DFT results

Task: estimate the r²SCAN result for a neutral N monovacancy (V_{N}) in MgZn2N2 [P-3m1, no. 164] (N-rich).
Answer: unrelaxed defect formation energy 1.81 eV

Task: estimate the HSE03 result for RbAlPH [P63mc].
Answer: calculated lowest direct band-gap energy E_dir 3.257 eV

As measured, Sb2Te2Se (R-3m) has a = 4.188, c = 29.937 Å (302 K, diffraction).
Task: estimate the LAK result for tetradymite-type Sb2Te2Se.
Answer: a 4.312 Å and lattice parameter c 32.013 Å

Task: estimate the r²SCAN result for KPuSnF6 [P3].
Answer: E_above_hull 62 meV atom⁻¹, atomisation energy per atom 4.71 eV per atom, D_calc 6.18 g/cm3 and formation energy with SOC -3.271 eV per atom

Task: estimate the HSE06 result for a Ge–C defect pair (Ge_{In}–C_{O}) in cubic In2O3.
Answer: complex binding energy for n-type limit, EF = Ec (positive = bound) 1.00 eV and complex binding energy for neutral pair from neutral constituents (positive = bound) 1.00 eV

Task: estimate the HSE06 result for PtS [P42/mmc].
Answer: ion-clamped dielectric constant 10.4, index of refraction 3.23, optical anisotropy Δn 0.540, normal-incidence reflectance below the band gap 0.278 and electronic contribution to the polarizability 6.76 Å³ per formula unit

Q: What does HSE06+D3 give for Pt4Te3Cl4 [P-1, no. 2]?
A: The net spin moment is 0.0 μB per atom.

Task: estimate the r²SCAN result for Er2Mg [I4/mmm, no. 139].
Answer: magnesium electric field gradient (Vzz) -0.31 ×10²¹ V/m², quadrupole asymmetry parameter for magnesium 0.00, magnitude of CQ(Mg) 1.47 MHz and maximum magnesium nuclear quadrupole resonance (NQR) frequency 0.442 MHz